First-principles data

At the r²SCAN level, LiGaSi2N4 [Pm] shows a density of 3.96 g/cm³, an energy above competing phases of 116 meV/atom and a cohesive energy of 5.15 eV/atom.
At the r²SCAN level, Sr2CuOsO6 [I4/m] shows a density of 7.10 g/cm³, a cohesive energy of 5.23 eV/atom and a states at Fermi level of 0.46 per eV per atom.
At the r²SCAN level, Rh7Al6 [R-3m] shows a density of 8.44 g/cm³, a cohesive energy of 5.60 eV/atom and a states at Fermi level of 0.496 per eV per atom.
According to r²SCAN, hexagonal ytterbia has a density of 10.25 g/cm³, an energy above competing phases of 68 meV/atom and a cohesive energy of 5.91 eV/atom. In experiments on Yb2O3 (Ia-3), the density is 9.215 g/cm³.
At the r2SCAN+rVV10 level, Zn3Se3·8H2O [P21] shows a density of 3.20 g/cm³, an energy above competing phases of 40 meV/atom and a cohesive energy of 3.42 eV/atom.
At the r2SCAN+rVV10 level, SbO2F [I4/m] shows a density of 5.08 g/cm³ and a cohesive energy of 4.09 eV/atom.
According to r2SCAN+U, cobalt monoxide (CoO) [P63/mmc] has a density of 6.40 g/cm³ and an energy above competing phases of 106 meV/atom. Measurements on CoO (rock salt, Fm-3m) find a density of 6.438 g/cm³ (299 K, X-ray density).
According to r²SCAN, TaZnAl [Imma] has a density of 10.13 g/cm³, an energy above competing phases of 10 meV/atom, a cohesive energy of 4.67 eV/atom and a states at Fermi level of 0.10 per eV per atom.
At the r²SCAN level, K3NaCl4 [P4/mbm] shows a density of 1.99 g/cm³ and a cohesive energy of 3.27 eV/atom.
According to r2SCAN+rVV10, CaCuScTe3 [Cmcm] has a density of 5.61 g/cm³ and a cohesive energy of 4.25 eV/atom.
According to r²SCAN, Ca2LaH7 [Immm] has a density of 3.02 g/cm³, an energy above competing phases of 57 meV/atom and a cohesive energy of 3.07 eV/atom.
At the r²SCAN level, antifluorite magnesium silicide shows a density of 2.00 g/cm³ and a cohesive energy of 2.90 eV/atom. In the lab, it shows a density of 2 g/cm³ (293 K, approximate value).
According to r2SCAN+rVV10, Rb2SbCl6 [Fm-3m] has a density of 3.30 g/cm³, an energy above competing phases of -10 meV/atom, a cohesive energy of 3.02 eV/atom and a states at Fermi level of 0.38 per eV per atom.
At the r²SCAN level, ScPd3Zn2 [Cmmm] shows a density of 9.11 g/cm³, a cohesive energy of 3.94 eV/atom and a states at Fermi level of 0.26 per eV per atom.
At the r²SCAN level, L12 Fe3Ni shows a density of 8.06 g/cm³, an energy above competing phases of 85 meV/atom, a cohesive energy of 4.64 eV/atom and a states at Fermi level of 0.97 per eV per atom.
At the r²SCAN level, Mn2Be3Ge [P63/mmc] shows a density of 5.49 g/cm³, an energy above competing phases of 73 meV/atom, a cohesive energy of 3.75 eV/atom and a states at Fermi level of 0.31 per eV per atom.
At the r²SCAN level, YBi2O4Br [P4/mmm] shows a density of 7.76 g/cm³, an energy above competing phases of -73 meV/atom and a cohesive energy of 4.85 eV/atom.
According to r²SCAN, Yb2Al3Si3 [Amm2] has a density of 5.66 g/cm³, an energy above competing phases of 67 meV/atom, a cohesive energy of 4.00 eV/atom and a states at Fermi level of 0.46 per eV per atom.
According to r²SCAN, FeSbTe [P21/c] has a density of 8.24 g/cm³, an energy above competing phases of 111 meV/atom and a cohesive energy of 3.14 eV/atom. In the lab, FeSbTe (P21/c) shows a density of 7.97 g/cm³ (arsenopyrite type, 298 K, X-ray density).
At the r2SCAN+rVV10 level, Cs3Si2Cl11 [P-42m] shows a density of 2.69 g/cm³, an energy above competing phases of 55 meV/atom and a cohesive energy of 3.42 eV/atom.
According to r²SCAN, Ba2SiO3(CO3) [P1] has a density of 4.26 g/cm³, an energy above competing phases of 22 meV/atom and a cohesive energy of 6.16 eV/atom.
At the r2SCAN+rVV10 level, K3Cu8Se8 [P4/mmm] shows a density of 5.05 g/cm³, an energy above competing phases of 11 meV/atom, a cohesive energy of 3.56 eV/atom and a states at Fermi level of 0.45 per eV per atom.
According to r²SCAN, Li2AgBi [F-43m] has a density of 7.01 g/cm³, a cohesive energy of 2.47 eV/atom and a states at Fermi level of 0.01 per eV per atom.
At the r²SCAN level, LaCo2B2 [I4/mmm] shows a density of 7.01 g/cm³, an energy above competing phases of -64 meV/atom, a cohesive energy of 5.59 eV/atom and a states at Fermi level of 0.40 per eV per atom.
At the r2SCAN+rVV10 level, NiFeOF3 [Pmn21] shows a density of 4.80 g/cm³, an energy above competing phases of 0 meV/atom and a cohesive energy of 4.77 eV/atom.
According to r²SCAN, Bi3TaO7 [P-1] has a density of 9.30 g/cm³, an energy above competing phases of -3 meV/atom and a cohesive energy of 5.07 eV/atom. Experimentally, Bi3TaO7 (phase not stated) has a density of 9.327 g/cm³ (from XRD lattice parameters).
At the r²SCAN level, Fe3Ni4Sb4 [I-42m] shows a density of 7.60 g/cm³, an energy above competing phases of 98 meV/atom, a cohesive energy of 3.98 eV/atom and a states at Fermi level of 0.28 per eV per atom.
According to r²SCAN, Li2InGe [Fm-3m] has a density of 4.88 g/cm³, an energy above competing phases of 93 meV/atom, a cohesive energy of 2.62 eV/atom and a states at Fermi level of 0.19 per eV per atom.
According to GGA-PBEsol, Heusler LuPd2Pb has a density of 13.04 g/cm³, a mean distance to the nearest neighbour of 2.909 Å, a lattice constant a of 6.717 Å and a mean distance from the Pb site to its 8 nearest neighbours of 2.909 Å. In experiments on it, a = 6.73 Å (powder X-ray diffraction).
At the r²SCAN level, LaCu4Zn [Cmmm] shows a density of 7.92 g/cm³, a cohesive energy of 3.69 eV/atom and a states at Fermi level of 0.661 per eV per atom.
According to r²SCAN, sodium nitrate (NaNO3) [Cc] has a density of 2.33 g/cm³ and a cohesive energy of 3.85 eV/atom. Measurements on NaNO3 (R-3c) find a cohesive energy of 1795.4 kJ/mol (298 K). Measurements on NaNO3 (soda niter, R-3c) find a density of 2.27 g/cm³.
At the r²SCAN level, Zr2BS [P63/mmc] shows a density of 5.65 g/cm³, an energy above competing phases of -50 meV/atom, a cohesive energy of 6.51 eV/atom and a states at Fermi level of 0.40 per eV per atom.